Task: estimate the DFT-r2SCAN result for the (001) surface plane of Ba2Ge (space group Pnma).
Answer: surface energy γ 0.44 J/m²

Q: What does DFT-HSE06 give for Ca3LaCr2Ti2O12 (space group P1)?
A: The atomic volume is 11.1 Å³/atom.

Q: What does DFT-r2SCAN give for Ca4RhCu (space group C2/c) (remark: metallic, and in good metals electrons carry most of the heat)?
A: The bulk-to-shear modulus ratio is 2.29, the speed of longitudinal sound waves is 3.94 km/s, the S-wave velocity V_S is 2.07 km/s, the Debye velocity is 2.31 km/s, the Debye temperature is 227 K and the minimum phonon thermal conductivity is 0.49 W/m·K.

Task: estimate the DFT-HSE06 result for a vacancy–Mg defect pair (V_O–Mg_Al) in sapphire (Al2O3).
Answer: defect magnetic moment μ in the q = +1 state 0 μB, defect magnetic moment μ in the q = 0 state 1 μB and defect magnetic moment μ in the q = -1 state 0 μB

Q: What does r2SCAN+rVV10 give for MgGaAlSe4 (space group I-4)?
A: The net spin moment is 0.00 Bohr magnetons per atom.

Task: estimate the r2SCAN+rVV10 shifted to the HSE06 gap result for NaGa2I3 (space group I4/mmm).
Answer: calculated energy difference ΔE (absorption onset minus band gap) 0.02 eV, direct optical absorption onset E_onset at 10 μm⁻¹ 2.86 eV, coefficient of direct absorption for 589 nm light 0.00 per μm and theoretical maximum power conversion efficiency of a 0.5 μm thick solar cell from direct absorption 17.7 %

Task: estimate the DFT-r2SCAN result for Ir2ZrIn (space group Pmmm).
Answer: average QTAIM atomic volume of Ir 21.2 Å³, average QTAIM atomic volume of Zr 12.0 Å³ and average QTAIM atomic volume of In 14.7 Å³

Task: estimate the DFT-r2SCAN result for Rh4AgGa5 (space group P4/mmm).
Answer: electric field gradient (EFG) V_zz at silver nuclei 4.04 ×10²¹ V/m² and η_Q(Ag) 0.00

Q: What does r2SCAN+rVV10 give for K2BiInBr6 (space group R3)?
A: The upper limit of the phonon spectrum is 168 cm⁻¹ and the highest long-wavelength LO phonon frequency ω_LO is 168 cm⁻¹.

Task: estimate the r2SCAN+rVV10 with HSE06 band edges result for Pnma Ni2Ge(001) on F-43m InAs(110) (remark: this method failed a lab check: a barrier's change between two metals on one substrate).
Answer: n-SBH -0.40 eV and p-SBH 0.69 eV

Task: estimate the DFT-HSE06 result for Mg substituting for Al in Zn2AlO2N (space group Cmc21).
Answer: ε(+/0) − E_v 0.34 eV, E_c − ε(+/0) 2.97 eV, ε(0/-) − E_v 1.16 eV and E_c − ε(0/-) 2.15 eV

Q: What does r2SCAN+rVV10 give for amorphous Si0.667C0.25N0.083:H (28 at.% H, mass density 1.951 g cm⁻³) (remark: a learned potential made the glass; the alloy has partly unmixed)?
A: The c_v (harmonic, 100 K) is 0.301 J g⁻¹ K⁻¹, the c_v (harmonic, 150 K) is 0.480 J g⁻¹ K⁻¹, the c_v (harmonic, 200 K) is 0.630 J g⁻¹ K⁻¹, the c_v (harmonic, 250 K) is 0.753 J g⁻¹ K⁻¹, the c_v (harmonic, 300 K) is 0.853 J g⁻¹ K⁻¹ and the c_v (harmonic, 400 K) is 1.00 J g⁻¹ K⁻¹.

Task: estimate the r2SCAN+rVV10 result for Cs2UO4 (space group I4/mmm).
Answer: formation energy from the elements -2.89 eV atom⁻¹
When it is measured, the formation enthalpy is -1930 kJ/mol (298.15 K, solution calorimetry).

Q: What does PET-OMAD-S (machine-learned potential) give for GaAl4P4Sb (space group R3m)?
A: The formation energy from the elements is -0.40 eV atom⁻¹.

Q: What does DFT-r2SCAN give for BaSr2TeO6 (space group R-3)?
A: The magnitude of e²qQ/h at the Sr site is 46.4 MHz, the highest nuclear quadrupole resonance frequency of strontium is 7.73 MHz, the electric field gradient (EFG) V_zz at tellurium nuclei is -1.18 ×10²¹ V/m², the η_Q(Te) is 0.00, the electric field gradient (EFG) V_zz at oxygen nuclei is 10.2 ×10²¹ V/m² and the η_Q(O) is 0.23.

Q: What does GW (G₀W₀@r2SCAN) give for 3R-MoTe2 (space group R3m)?
A: The calculated E_g^dir is 1.35 eV, the quasi-particle pole strength at the valence band top is 0.73, the Z(CBM) is 0.74, the calculated band gap including spin-orbit coupling is 1.08 eV and the calculated smallest direct gap including spin–orbit coupling (SOC) is 1.22 eV.
Experiment gives MoTe2 (phase not stated) a band gap of 1.0 eV (bulk). Experiment gives MoTe2 (P63/mmc) a smallest direct gap of 1.03 eV (room-temperature photoluminescence).

Task: estimate the DFT-r2SCAN result for Y2AsTe (space group R-3m).
Answer: mass density 5.850 g/cc, mean nearest-neighbour distance 2.937 Å, a-axis lattice constant 4.198 Å, lattice parameter c 21.23 Å and mean bond length between the Y site and its 6 nearest neighbours 3.006 Å

Task: estimate the DFT-HSE06 result for the (101) surface plane of Ca2PtRhO6 (space group C2/m) (2 O termination above O, from the bulk band edges).
Answer: surface EA 5.12 eV

Task: estimate the DFT-HSE06 result for CaC4O4 (space group I41/amd).
Answer: calculated bandgap 5.51 eV

Task: estimate the DFT-r2SCAN result for ZnMn4S8 (space group F-43m).
Answer: magnetic moment on the manganese atom 3.45 μB

Task: estimate the r2SCAN+rVV10 result for CoPdSb6 (space group C2/m).
Answer: DOS(E_F) 0.41 per eV per atom

Q: What does DFT-HSE06 give for Ce2MnO2S2 (space group C2/m)?
A: The calculated bandgap is 2.70 eV.

Q: What does r2SCAN + SOC give for conduction electrons in CaHfO3 (space group R-3c)?
A: The (S²σ/τ)_max at T = 300 K is 6.4 ×10¹⁰ W/(m K² s), the (S²σ/τ)_max at T = 600 K is 25 ×10¹⁰ W/(m K² s) and the (S²σ/τ)_max at T = 900 K is 50 ×10¹⁰ W/(m K² s).

Q: What does DFT-r2SCAN give for Sc5Mg2Ni2Pd (space group P4/mbm)?
A: The hyperbolic bandwidth is 0.00 eV and the mean imaginary part of the interband dielectric function from 800 to 2500 nm is 44.